First-principles data

crystal & space group & case & functional & remark & result & lab value \\
\hline
rhombohedral Hf₃ON₂ & R-3m, #166 & - & DFT-r2SCAN & - & density 13.71 g/cm³; energy above competing phases 147 meV/atom; cohesive energy 7.36 eV/atom; states at Fermi level 0.03 per eV per atom & - \\
orthorhombic TiGa₂ & Cmmm, #65 & - & DFT-r2SCAN & - & density 6.72 g/cm³; energy above competing phases -22 meV/atom; cohesive energy 3.93 eV/atom; states at Fermi level 0.35 per eV per atom & - \\
tetragonal LaEuO₂Se & I4mm, #107 & - & DFT-r2SCAN & - & density 6.68 g/cm³; energy above competing phases 32 meV/atom; cohesive energy 5.92 eV/atom; states at Fermi level 0.62 per eV per atom & - \\
tetragonal IrCu₂Al₃ & P4/mmm, #123 & - & DFT (LDA) & - & energy of formation -0.4 eV per atom & - \\
Hf(AsO4)Cl & P-1 & - & DFT-HSE06 & - & theoretical least direct gap 6.06 eV & - \\
graphite (carbon) & P6₃/mmc, #194 & shear strain of +3% between the [1-100] and [11-20] directions & r2SCAN+rVV10 & - & theoretical band gap 0.0 eV & unstrained C (graphite, P63/mmc): band gap = 0.0 eV (0 K) \\
rhombohedral AgNCO & R3m, #160 & with the lattice vectors of NaNCO & GLLB-SC & - & mean electron mass 0.68 electron masses & - \\
vacancy-ordered double perovskite Rb2SnCl6 & Fm-3m & - & HSE06@PBE & - & theoretical smallest direct gap 3.866 eV & optical gap = 4.42 eV (powder, diffuse reflectance) \\
Ag4SeTe & Pc & - & DFT-PBEsol & - & shear modulus (Hill average) 14.76 GPa; Young's modulus (Hill average) 41.47 GPa; Poisson's ratio (Hill average) 0.404; longitudinal speed of sound in a polycrystal 3.278 km/s; transverse speed of sound in a polycrystal 1.315 km/s; elastic Debye temperature 161.5 K & - \\
tetragonal K₂BrF & P4/mmm, #123 & - & r2SCAN+D3(BJ) & doubtful: it includes the strain energy of another functional's geometry & energy of mixing from KF and KBr in the Fm-3m structure 190.7 meV/atom & - \\
rhombohedral Al₄Sb₃As & R3m, #160 & - & SCAN & - & theoretical band gap 0.7 eV & - \\
TaTiW2 & P4/mmm & - & DFT-PBE & - & volume 17 Å³ per atom & - \\